KIO4 (I41/a): theory against experiment

Formation energy
- lab: -467.2 kJ/mol, or -0.807 eV/atom (formation enthalpy, 298 K)
- lab: -112.8 kcal/mol, or -0.8152 eV/atom (formation enthalpy, 298 K)
- calculated, r²SCAN+D3: -0.794 eV/atom
- calculated, HSE06+D3: -0.7 eV/atom
- calculated, r²SCAN+rVV10: -0.807 eV/atom
- calculated, revPBE: -0.569 eV/atom
- calculated, revPBE+D3: -0.702 eV/atom
- calculated, PBE0: -0.626 eV/atom
- calculated, PBE: -0.676 eV/atom
- calculated, B3LYP: -0.617 eV/atom
- calculated, PBEsol: -0.736 eV/atom
- calculated, HSE06: -0.62 eV/atom
- calculated, LDA: -0.926 eV/atom
- calculated, r²SCAN, corrected for spin-orbit coupling: -0.742 eV/atom
- calculated, HSEsol: -0.674 eV/atom
- calculated, r2SCAN: -0.755 eV/atom

Density
- lab: 3.618 g/cm³ (tetragonal, 288 K)
- lab: 3.62 g/cm³
- calculated, PBEsol: 3.669 g/cm³
- calculated, r²SCAN+rVV10: 3.84 g/cm³
- calculated, rev-vdW-DF2: 3.71 g/cm³
- calculated, r2SCAN: 3.71 g/cm³
- calculated, PBE: 3.425 g/cm³
- calculated, HSE06: 3.55 g/cm³

Lattice constant c
- lab: 12.63 Å (tetragonal)
- lab: 12.605 Å (scheelite, 303 K, X-ray powder diffraction)
- calculated, PBE0: 12.67 Å
- calculated, revPBE+D3: 12.83 Å
- calculated, r²SCANh: 12.43 Å
- calculated, PBE+D3: 12.64 Å
- calculated, r²SCAN0: 12.35 Å
- calculated, BLYP: 13.27 Å
- calculated, HSE06: 12.69 Å
- calculated, LDA: 11.92 Å
- calculated, r²SCAN+D3: 12.37 Å
- calculated, r2SCAN: 12.48 Å
- calculated, r²SCAN+rVV10: 12.31 Å
- calculated, PBEsol: 12.45 Å
- calculated, HSE06+D3: 12.37 Å
- calculated, PBE: 12.97 Å

Volume
- lab: 17.49 Å³/atom (diffraction)
- calculated, PBE: 18.59 Å³/atom
- calculated, PBEsol: 17.17 Å³/atom
- calculated, HSE06+D3: 16.72 Å³/atom
- calculated, r²SCAN+D4: 16.82 Å³/atom
- calculated, PET-OMAD-S (machine-learned potential): 17.6 Å³/atom
- calculated, B3LYP: 18.41 Å³/atom
- calculated, r2SCAN: 17.17 Å³/atom
- calculated, MACE-MPA-0 (machine-learned potential): 18.97 Å³/atom
- calculated, rev-vdW-DF2: 17.17 Å³/atom
- calculated, PBE0: 17.86 Å³/atom
- calculated, PBEsol+D3: 16.6 Å³/atom
- calculated, LDA: 15.58 Å³/atom
- calculated, r²SCAN+D3: 16.74 Å³/atom
- calculated, HSE06: 17.88 Å³/atom

Lattice constant a
- lab: 5.726 Å (single crystal, 297 K, single-crystal X-ray diffraction)
- lab: 5.73 Å (tetragonal, H0_4)
- lab: 5.75 Å (tetragonal)
- lab: 5.734 Å (tetragonal)
- calculated, LDA: 5.601 Å
- calculated, PBE: 5.864 Å
- calculated, r²SCAN0: 5.723 Å
- calculated, PBE0: 5.816 Å
- calculated, HSE06+D3: 5.696 Å
- calculated, RPBE: 6.033 Å
- calculated, PBE+D3: 5.772 Å
- calculated, HSE06: 5.815 Å
- calculated, B3LYP: 5.859 Å
- calculated, PBEsol: 5.753 Å
- calculated, r2SCAN: 5.745 Å
- calculated, BLYP: 5.938 Å
- calculated, r²SCANh: 5.737 Å
- calculated, r²SCAN+rVV10: 5.682 Å

Static dielectric constant
- lab: 5.09 (scheelite structure, polycrystal, 298 K)
- calculated, revPBE: 7.63
- calculated, LDA: 6.62
- calculated, r2SCAN: 5.74
- calculated, r²SCAN+rVV10: 5.73
- calculated, PBE0: 5.85
- calculated, PBEsol: 6.45
- calculated, r²SCAN+D4: 5.72
- calculated, RPBE: 7.5
- calculated, r²SCAN0: 5.44
- calculated, HSEsol: 5.84
- calculated, PBE: 6.409
- calculated, HSE06: 5.8
- calculated, PBE+D3: 6.13
- calculated, BLYP: 6.66